At the HSE06 level, zinc-blende gallium phosphide shows a calculated band gap of 2.2 eV. Measurements on it find a band gap of 2.27 eV. According to QSGW, the cesium indium bromide Cs2InBr5 (P4/mmm, No. 123) has a calculated band gap of 5.1 eV. At the HSE06 level, ordered Sn0.3Ge0.4Si0.3 (Imm2, No. 44) shows a calculated band gap of 0.7 eV. At the HSE06 level, ZnCa2GeO5 (Pnma, No. 62) shows a calculated band gap of 3.5 eV. At the HSE06 level, the lead tin selenide PbSn5Se6 (C2/m, No. 12) (+3.6% [001]/[010] shear strain) shows a calculated band gap of 0.0 eV. According to r²SCAN, the Lu-Zr compound LuZr4 (I4/m, No. 87) has a calculated band gap of 0.0 eV. According to HISS, ordered Mg0.5Cd0.5Sc2O (R-3m, No. 166) ((1+1) SL) has a calculated band gap of 0.0 eV. At the r²SCAN+U level, Cs2CeGe2O6 (R-3m) shows a calculated band gap of 1.6 eV. At the HSE06 level, the francium thallium nickel fluoride FrTlNiF6 (Imma, No. 74) shows a calculated band gap of 3.1 eV. At the HSE06 level, the yttrium zirconium fluoride YZr3F15 (P-1, No. 2) shows a calculated band gap of 8.1 eV. According to r²SCAN, BaSF (C2/m, No. 12) has a calculated band gap of 2.8 eV. Experimentally, it has a band gap of 2.7 eV (optical reflectance). According to HSE06, scandium trialuminide (R-3m, No. 166) (fixed YAl3 cell) has a calculated band gap of 0.0 eV.